First-principles data

Task: estimate the r2SCAN+SOC result for Nb₂Pd₄InGa in Pmmm, orthorhombic (+6.75% shear, axes [001] and [100]).
Answer: near-Fermi-level density of states (DOS, window half-width ≈ 0.2 eV) 0.614 states/eV per atom

Task: estimate the r2SCAN+D3(BJ)-ATM result for ZrMg₂Ga in I4/mmm, tetragonal (using the ZrIn₂Ga cell parameters).
Answer: near-Fermi-level density of states (DOS, window half-width ≈ 0.2 eV) 0.980 states/eV per atom and average band velocity magnitude at EF 3.373 10⁵ m/s

Q: What does GGA-PBEsol give for Cr4GeC2As in P-6m2?
A: The near-Fermi-level density of states (DOS, window half-width ≈ 0.2 eV) is 0.859 states/eV per atom.

Task: estimate the r²SCAN result for the (100) surface of Y2HfGa2 in P4/mbm (10.9 Å film).
Answer: near-Fermi-level density of states (DOS, window half-width ≈ 0.2 eV) 0.957 states/eV per atom

Q: What does GGA-PBEsol give for AlNb2C2 in Immm (on the lattice of ZrNb2C2)?
A: The near-Fermi-level density of states (DOS, window half-width ≈ 0.2 eV) is 0.486 states/eV per atom.

Q: What does AM05 give for TiPd2 in I4/mmm (at 5 GPa)?
A: The near-Fermi-level density of states (DOS, window half-width ≈ 0.2 eV) is 0.676 states/eV per atom and the average band velocity magnitude at EF is 3.368 10⁵ m/s.

Q: What does r2SCAN+D3(BJ) give for Ta₂SiC in R3̄m, rhombohedral?
A: The near-Fermi-level density of states (DOS, window half-width ≈ 0.2 eV) is 0.628 states/eV per atom and the average band velocity magnitude at EF is 5.352 10⁵ m/s.

Q: What does r²SCAN give for NaCl-type CdTe (uniaxially strained by -0.8% along [001])?
A: The near-Fermi-level density of states (DOS, window half-width ≈ 0.2 eV) is 0.409 states/eV per atom, the average band velocity magnitude at EF is 5.090 10⁵ m/s, the total energy per atom referenced to zero strain is 0.543 meV per atom and the longitudinal stress in uniaxial tension (+) or compression (−) is -0.652 GPa.

Q: What does GGA-PBEsol give for MnP-type IrSi ((001) plane strained biaxially by +1.5%, remaining dimensions unchanged)?
A: The near-Fermi-level density of states (DOS, window half-width ≈ 0.2 eV) is 0.463 states/eV per atom, the total energy per atom referenced to zero strain is 10.07 meV per atom and the average in-plane stress (tensile positive) is 7.469 GPa.

Q: What does r²SCAN give for Co₅Ga₄Ge in P4/mmm, tetragonal?
A: The near-Fermi-level density of states (DOS, window half-width ≈ 0.2 eV) is 0.414 states/eV per atom, the electron spin polarization in an energy window around EF is 31.17 % and the largest on-site spin moment is 0.774 μB.

Q: What does HSE06 give for Hf2Nb3MoC4 in P3m1 (remark: doubtful: the average over energy may be far from the value at the Fermi level itself, and can even change the other way)?
A: The near-Fermi-level density of states (DOS, window half-width ≈ 0.2 eV) is 0.431 states/eV per atom.

Q: What does r²SCAN give for Pt2Ni2CuRu3 in Fmmm (-2% biaxial strain in the (001) plane)?
A: The near-Fermi-level density of states (DOS, window half-width ≈ 0.2 eV) is 1.328 states/eV per atom, the total energy per atom referenced to zero strain is 10.55 meV per atom and the average in-plane stress (tensile positive) is -7.039 GPa.

Q: What does GGA-PBEsol give for Mo₂O₃ in R3̄c, rhombohedral (uniaxially strained by +1% along [112̄0])?
A: The near-Fermi-level density of states (DOS, window half-width ≈ 0.2 eV) is 0.160 states/eV per atom, the total energy per atom referenced to zero strain is 0.925 meV per atom and the longitudinal stress in uniaxial tension (+) or compression (−) is 3.064 GPa.

Q: What does vdW-DF-cx give for NaCa₂Ga₄ in Immm, orthorhombic (under biaxial strain of -0.75% in the (100) plane)?
A: The near-Fermi-level density of states (DOS, window half-width ≈ 0.2 eV) is 0.450 states/eV per atom.

Task: estimate the PBEsol+SOC result for TaMoIr2 in I-4m2 (on the lattice of TaFeIr2).
Answer: near-Fermi-level density of states (DOS, window half-width ≈ 0.2 eV) 0.811 states/eV per atom

Q: What does optPBE-vdW give for RbNiF₆ in R3̄m, rhombohedral?
A: The near-Fermi-level density of states (DOS, window half-width ≈ 0.2 eV) is 0.922 states/eV per atom, the electron spin polarization in an energy window around EF is -88.60 % and the largest on-site spin moment is 0.294 μB.

Task: estimate the LDA result for NiAsS₄ in C2/m, monoclinic.
Answer: near-Fermi-level density of states (DOS, window half-width ≈ 0.2 eV) 0.562 states/eV per atom, G_VRH 21.72 GPa, Young's modulus (Voigt–Reuss–Hill average) 57.08 GPa and polycrystalline Poisson's ratio ν (Hill average) 0.314

Q: What does vdW-DF-cx give for TiMoCu₆ in P4/mmm, tetragonal?
A: The near-Fermi-level density of states (DOS, window half-width ≈ 0.2 eV) is 0.554 states/eV per atom.

Q: What does r²SCAN give for Sr₃Ga₂SnPb in Imm2, orthorhombic?
A: The near-Fermi-level density of states (DOS, window half-width ≈ 0.2 eV) is 0.275 states/eV per atom.

Q: What does r²SCAN give for Ti₃Mo₅ in P4mm, tetragonal (remark: doubtful)?
A: The near-Fermi-level density of states (DOS, window half-width ≈ 0.2 eV) is 0.914 states/eV per atom.

Task: estimate the v2-sregTM result for Rb₂NbCl₆ in Fm3̄m, cubic.
Answer: near-Fermi-level density of states (DOS, window half-width ≈ 0.2 eV) 1.183 states/eV per atom

Q: What does GGA-PBEsol give for LuAuPd4 in F-43m (remark: doubtful)?
A: The near-Fermi-level density of states (DOS, window half-width ≈ 0.2 eV) is 0.608 states/eV per atom.

Q: What does LAK give for ZrAu₂Al in P6₃/mmc, hexagonal ((0001) plane strained biaxially by -2.4%, remaining dimensions unchanged)?
A: The near-Fermi-level density of states (DOS, window half-width ≈ 0.2 eV) is 0.503 states/eV per atom.

Task: estimate the PBEsol+D3(BJ) result for Au2AgSb in P4/mmm (remark: doubtful).
Answer: near-Fermi-level density of states (DOS, window half-width ≈ 0.2 eV) 0.373 states/eV per atom

Task: estimate the r²SCAN result for Rh₃NiGa₂ in P3̄m1, trigonal (+2.25% shear, axes [0001] and [112̄0]).
Answer: near-Fermi-level density of states (DOS, window half-width ≈ 0.2 eV) 0.500 states/eV per atom, electron spin polarization in an energy window around EF -61.10 %, largest on-site spin moment 1.040 μB, total energy per atom referenced to zero strain 1.814 meV per atom and tangential stress 1.908 GPa

Q: What does HSE06 give for Sc₄SbTe₄ in C2/m, monoclinic (uniaxially strained by -1% along [001])?
A: The near-Fermi-level density of states (DOS, window half-width ≈ 0.2 eV) is 0.255 states/eV per atom, the total energy per atom referenced to zero strain is 0.536 meV per atom and the longitudinal stress in uniaxial tension (+) or compression (−) is -0.637 GPa.

Task: estimate the HSE12s result for Cu₇Ga in Fm3̄m, cubic (using the Cu₇Si cell parameters) (remark: doubtful: the k-mesh, or the interpolation on it, may be too coarse).
Answer: near-Fermi-level density of states (DOS, window half-width ≈ 0.2 eV) 0.151 states/eV per atom

Q: What does GGA-PBEsol give for TiPdGe in P-62m (+1% uniaxial strain along [11-20])?
A: The near-Fermi-level density of states (DOS, window half-width ≈ 0.2 eV) is 0.528 states/eV per atom, the total energy per atom referenced to zero strain is 0.611 meV per atom and the longitudinal stress in uniaxial tension (+) or compression (−) is 1.520 GPa.

Q: What does BEEF-vdW give for Sr₆Rh₂Ag(112̄0) surface in P3̄1m, trigonal (14.7 Å thick film)?
A: The near-Fermi-level density of states (DOS, window half-width ≈ 0.2 eV) is 0.748 states/eV per atom.

Task: estimate the GGA-PBEsol result for Ti₂PtCuAl₂ in P6̄m2, hexagonal (-2.4% strain along [11̄00], no Poisson relaxation).
Answer: near-Fermi-level density of states (DOS, window half-width ≈ 0.2 eV) 0.838 states/eV per atom, total energy per atom referenced to zero strain 7.864 meV per atom and longitudinal stress in uniaxial tension (+) or compression (−) -7.330 GPa

Q: What does r²SCAN give for a (001) film of ZrTiSn (about 8 Å thick (on the ordered crystal's own axes), with Ga for the outermost Sn)?
A: The near-Fermi-level density of states (DOS, window half-width ≈ 0.2 eV) is 0.566 states/eV per atom, the electron spin polarization in an energy window around EF is 22.31 % and the largest on-site spin moment is 0.886 μB.

Q: What does r2SCAN+SOC give for Au in Fm-3m (-1.5% uniaxial strain along [001])?
A: The near-Fermi-level density of states (DOS, window half-width ≈ 0.2 eV) is 0.281 states/eV per atom, the average band velocity magnitude at EF is 13.57 10⁵ m/s, the direction-averaged Drude plasma frequency is 8.913 eV, the Drude ħω_p (ab-plane component) is 8.929 eV, the bare c-axis plasma frequency ωp,c is 8.880 eV and the (ρλ)_avg over directions is 8.486 10⁻¹⁶ Ω m².
As measured, unstrained Au (Fm-3m) has a plasma energy of 9.01 eV (unscreened Drude value), a plasma energy of 8.6 eV (Drude model) and a plasma energy of 8.45 eV (Drude fit to optical data).